Computed values

r2SCAN gives ZnMo₂Hf₃ (space group Cmmm, #65) a DOS at the Fermi level of 0.83 per eV per atom.
r2SCAN gives AuPd₅Ca₆ (space group Immm, #71) a DOS at the Fermi level of 0.25 per eV per atom.
r2SCAN shifted to the HSE06 gap gives Cs2RbMgH5 (space group Immm) a refractive index na at 589 nm of 1.86, an index of refraction along b at a wavelength of 589 nm of 1.80 and a refractive index along the c axis at 589 nm of 1.84.
PBEsol predicts that the Ni₂Nb (001) surface (space group I4/mmm, #139) (3.9 Å thick layer) has a γ_surf of 2.74 J/m^2.
r2SCAN+U predicts that Gd2Mn2O7 (space group Fd-3m) has an average Bader volume per Gd atom of 13.7 Å^3, an average Bader volume per Mn atom of 6.9 Å^3 and an average Bader volume per O atom of 12.0 Å^3.
r2SCAN+rVV10 predicts that NpTl₂Cl₄F₂ (space group C2/m, #12) has a F-site Vzz of 4.33 ×10²¹ V/m² and a ηQ(F) of 0.25.
revPBE+D3 predicts that CePO4 (space group P21/c) has an isotropic shear modulus of 51.3 GPa, a tensile modulus (isotropic) of 133 GPa, a Poisson's ratio (polycrystalline average) of 0.297, a c11 of 234 GPa, a c12 of 67.2 GPa and a c13 of 66.1 GPa. In experiments on it, the shear modulus is 58 GPa (polycrystal) and the Young's modulus is 150 GPa (polycrystal).
r2SCAN gives RhCdF₆ (space group R3̄, #148) a one-dimensional rms displacement of Cd atoms at 298 K of 0.131 angstrom, a one-dimensional rms displacement of Rh atoms at 298 K of 0.107 angstrom and a one-dimensional rms displacement of F atoms at 298 K of 0.152 angstrom.
r2SCAN gives Zn₂Ni₃Mn (space group P4/mmm, #123) a μ_Mn of 3.66 μB.
r2SCAN predicts that Ga₂CaSb₂O₇ (space group R32, #155) has a conduction-band effective mass of 0.93 m_0.
r2SCAN gives a Co dopant on a Mn site in τ-manganese aluminum (1 out of 16) (remark: doubtful) a lattice parameter along the a axis of 2.741 angstrom, a length of lattice vector c of 3.534 angstrom, a mean dopant-site bond length (CN = 12) of 2.639 angstrom and a relative change in mean atomic volume of -0.350 %.
r2SCAN+rVV10 predicts that C10H10AgBF4N4S (space group P21212) has a F 2p PDOS per atom integrated over occupied states of 5.6 and a fluorine 2p band centre (filled states only, valence band top at zero) of -4.25 eV.
PET-MAD-S 1.6 (machine-learned potential) predicts that AgSrSi₃ (space group I4mm, #107) (biaxially strained by -1.2% in the (110) plane) (remark: without LO-TO splitting) has a highest-frequency Γ mode without LO–TO splitting of 355 cm-1.
r2SCAN+rVV10 with HSE06 band edges predicts that AgAlS₂(101)/Zn₂SnO₄(010) [spinel (110)] has a valence band offset of AgAlS₂ with respect to Zn₂SnO₄ of 0.942 eV and a conduction band offset of AgAlS₂ with respect to Zn₂SnO₄ of 1.32 eV.
r2SCAN with spin–orbit coupling gives p-type conduction in CdAg₂SiTeS₃ (space group Cm, #8) (remark: The undoped crystal's own electrons and holes change the coefficient by 10 μV/K or more up to 10¹⁸ per cm³ at 900 K, and the second set's often at heavier doping and lower temperature too. Those values hang on the gap, and on giving electrons and holes the same relaxation time. r2SCAN usually makes a gap too narrow. HSE06 gives these bands a gap of 1.49 eV) a thermopower at room temperature for a doping level of 1e+18 cm⁻³ of 571 μV/K, a thermopower at room temperature for a doping level of 1e+19 cm⁻³ of 374 μV/K, a thermopower at room temperature for a doping level of 1e+20 cm⁻³ of 189 μV/K and a thermopower at room temperature for a doping level of 1e+21 cm⁻³ of 54 μV/K.
r2SCAN gives La2Ni2Ga3 (space group C2/m) a La 5d PDOS per atom integrated over occupied states of 2.3, a lanthanum 5d band centre (filled states only, Fermi level at zero) of -2.05 eV, a La 4f PDOS per atom integrated over occupied states of 0.2, a lanthanum 4f band centre (filled states only, Fermi level at zero) of -1.47 eV, a Ni 3d PDOS per atom integrated over occupied states of 8.8 and a nickel 3d band centre (filled states only, Fermi level at zero) of -1.92 eV.